Calculated properties

| Crystal | Space group | System | experiment | Theory | Remark | Result |
|---|---|---|---|---|---|---|
| orthorhombic OsP2(101) on cubic InP(100) | - | - | - | r2SCAN+rVV10 with HSE06 band edges | - | valence band step from InP to OsP2 0.294 eV; conduction band step from InP to OsP2 0.289 eV |
| ZrTa3S8 (zirconium tantalum sulfide) | Pmma | (100) slab | - | r2SCAN+rVV10 | - | surface energy γ 0.18 J/m² |
| BaNiBiAs | P4/nmm | - | - | r2SCAN+rVV10 | - | theoretical band gap 0.00 eV |
| AgRhSnS4 | Imma | at 600 K | - | r²SCAN | - | ω at 50% κ_ph accumulation 38 cm⁻¹; ω at 90% κ_ph accumulation 139 cm⁻¹ |
| In2BiSbTe4 | P2/m | neutral In-on-Bi antisite, 32-atom cell, from the pure elements | - | r²SCAN | doubtful | E_form -0.55 eV |
| LaRhC2 (lanthanum rhodium carbide) | P4_1 | - | - | r²SCAN | - | volume 15.2 A^3/atom |
| intermetallic Ta2V3Cu | P6_3/mmc | - | - | r²SCAN | - | nearest-neighbour spacing d(V–V) 2.36 Å; nearest-neighbour V–Cu distance 2.55 Å; nearest-neighbour Ta–Cu distance 2.88 Å |
| Cs2Pt3Se4 | Fmmm | - | - | r2SCAN with spin–orbit coupling | - | intrinsic S at 900 K -286 μV K⁻¹ |
| NaGaH3BP2O10 | C2/c | - | - | r²SCAN | - | Ga NQCC (absolute value) 11.2 MHz; Ga NQR frequency ν_NQR (highest line) 6.16 MHz; boron electric field gradient (V_zz) -0.21 ×10²¹ V/m²; electric field gradient asymmetry η at the boron nucleus 0.45; B NQCC (absolute value) 0.203 MHz; B NQR frequency ν_NQR (highest line) 0.105 MHz |
| intermetallic Ca4Cu2Ga3 | C2/m | - | - | r²SCAN | - | D(E_F) 0.51 per eV per atom |
| LaPd2Al | R-3m | - | - | HSE12s | - | lowest optical phonon frequency at Γ (imaginary shown as negative) 88.70 cm⁻¹ |
| ZnAlBS4 | I-4 | - | - | r²SCAN | - | lattice parameter a 5.350 Å; lattice parameter c 9.162 Å; theoretical density 2.931 g cm⁻³; mean distance to the closest neighbouring atom 2.039 Å |
| beta-Si3N4 | P6_3/m | nearest-neighbor O_i–Mg_Si pair | - | HSE06 | Mg_Si–O_i(+1) can rearrange into a lower defect; Mg_Si–O_i can rearrange into a lower defect | M_tot (q = +1) 1 μB |
| B7N4P3 | Cm | sheet, 1L | - | HISS | - | CBM depth below vacuum 2.56 eV |
| Fe21Ga7O40 | P1 | - | - | r²SCAN | - | largest local moment 3.85 μB; magnetic polarization J 0.98 T; absolute value of the spin polarization at E_F 100 %; energy advantage of parallel spin alignment over the best alternative arrangement -182 meV per magnetic atom |
| SiH3I | Pmn2_1 | at 4.5 GPa | SiH3I (P21/c) at ambient pressure: volume 19.59 Å³/atom (diffraction) | r2SCAN+D3(BJ) | - | volume 14.6 A^3/atom |
| Ba4Zr3O10 (barium zirconium oxide) | I4/mmm | Al_Zr, site multiplicity 4, Wyckoff letter e, coordinates 0 0 0.14 | - | r2SCAN with HSE06 band edges | further charges may be stable | full width at half maximum of the emission band at 300 K for electron capture at charge 0 0.62 eV |
| intermetallic Ca4PtAu | P4/mmm | - | - | r²SCAN | - | volume 29.4 A^3/atom |
| CsIn2Sn2Cl7 | Imm2 | - | - | r2SCAN+rVV10 | - | energy separation between the two highest valence bands 0.27 eV |
| Nb2P4O15 | P2_1 | Li_i | - | r2SCAN with HSE06 band edges | - | ZPL energy for hole capture by the 0 charge state 4.39 eV; lattice relaxation energy for hole capture by the 0 charge state 0.50 eV; average vibrational quantum for hole capture by a center of charge 0 108 meV; lower bound on the Huang–Rhys factor S for hole capture in charge state 0 4.6; classical barrier ΔE_b for non-radiative hole capture in the 0 charge state 7.51 eV; emission peak energy for radiative hole capture in charge state 0 3.88 eV |
| Zn2In2S2Se3 | P-3m1 | - | - | rev-vdW-DF2 | - | C33 57.71 GPa; C44 10.83 GPa; Voigt-Reuss-Hill Poisson ratio ν_VRH 0.305 |
| ZnSiBi2 | I-42d | - | - | PBEsol | - | D(E) averaged from about 0.2 eV below to about 0.2 eV above E_F 0.059 states/eV per atom |
| Y2NiAuGa4 | Amm2 | - | - | r²SCAN | - | bulk elastic modulus 104 GPa |
| intermetallic Ni2Pt | I4_1/amd | - | - | r²SCAN | - | Ni-3d N(E_F) per eV per Ni atom 1.43; Pt-5d N(E_F) per eV per Pt atom 0.51 |